Simulation summary

Q: What does r2SCAN + spin-orbit coupling give for positive charge carriers (holes) in monoclinic Sn3S4 (space group C2/m, #12) (remark: The undoped crystal's own electrons and holes change the coefficient by 10 μV/K or more up to 10¹⁸ per cm³ at 600 K and up to 10¹⁹ at 900 K, and the second set's often at heavier doping and lower temperature too. Those values, of which some even have their sign reversed, hang on the gap, and on giving electrons and holes the same relaxation time. r2SCAN usually makes a gap too narrow. HSE06 gives these bands a gap of 0.73 eV)?
A: The Seebeck coefficient at 600 K (doping 1e+18 per cm³) is 391 μV/K, the Seebeck coefficient at 600 K (doping 1e+19 per cm³) is 334 μV/K, the Seebeck coefficient at 600 K (doping 1e+20 per cm³) is 175 μV/K and the Seebeck coefficient at 600 K (doping 1e+21 per cm³) is 90 μV/K.

Task: estimate the r2SCAN with independent particles and HSE06's gap, where absorption reaches 1 per μm result for α-Bi2O3 (space group P21/c) (on the r2SCAN structure) (remark: by direct transitions alone, 0.26 eV above the indirect gap).
Answer: calculated optical gap 3.62 eV
In the lab, it shows a band gap of 2.8 eV (α, monoclinic).

Task: estimate the PBEsol result for rhombohedral InAl2CNO (space group R-3m, #166).
Answer: lowest optical phonon at the zone centre (negative if imaginary) 67.43 cm⁻¹

Task: estimate the HSE06 result for monoclinic PtVB5P6O26 (space group P2, #3).
Answer: calculated least direct gap 2.17 eV

Q: What does r2SCAN+rVV10 give for rhombohedral TaHTe2 (space group R3m, #160)?
A: The energy above hull is 0.0 meV/atom, the cohesive energy is 4.40 eV/atom, the density is 8.80 g/cm³ and the formation energy with spin-orbit coupling is -0.466 eV/atom.

Q: What does HSE06 give for rhombohedral SrTi(BO3)2 (space group R-3, #148)?
A: The calculated band gap is 4.83 eV.

Task: estimate the r2SCAN result for cubic Mg3AuN (space group Pm-3m, #221).
Answer: absorption of a small sphere in water (400 to 700 nm) 36 μm²/μm³ and absorption of a small sphere in water (700 to 1350 nm) 5.5 μm²/μm³

Task: estimate the r2SCAN result for trigonal Nb2CuCS2 (space group P3m1, #156).
Answer: lattice constant a 3.362 Å and lattice constant c 9.003 Å

Task: estimate the SevenNet-l3i5 (machine-learned potential) result for monoclinic LiLa2RuO6 (space group C2/m, #12).
Answer: volume 12.6 Å³/atom
When LiLa2RuO6 (P21/c) is measured, the volume is 12.20 Å³/atom (diffraction).

Task: estimate the r2SCAN result for BaMgIn (space group C2/m).
Answer: states at the Fermi level 0.81 per eV per atom

Q: What does r2SCAN with HSE06 band edges give for the V_Bi defect in monoclinic Bi2TeO6 (space group P2_1/c, #14)?
A: The transition level above valence band (-2/-3) is 2.05 eV and the transition level below conduction band (-2/-3) is 2.86 eV.

Task: estimate the r2SCAN result for Zr2WO4(PO4)2 (space group Pbcn).
Answer: static dielectric constant 8.8

Q: What does r2SCAN give for monoclinic RhPdGa2 (space group C2/m, #12)?
A: The interband ε2 (3 eV) is 11 and the interband ε2 (5 eV) is 7.3.

Task: estimate the r2SCAN+rVV10 result for Bi2AuF12 (space group P-1).
Answer: sizes of spin moments (with spin-orbit coupling, Au) 0.54 μB

Q: What does PBEsol give for Zn4HfSn3O12 (space group P-1) (remark: doubtful)?
A: The hole mass (harmonic mean over directions) is 2.212 m_e.

Q: What does r2SCAN give for tetragonal NbNiRhPt (space group I-4m2, #119)?
A: The shear modulus is 108 GPa, the Young's modulus is 284 GPa, the Poisson ratio is 0.32, the density is 13.1 g/cm³, the hydrostatic bulk modulus is 257 GPa and the universal anisotropy index is 0.68.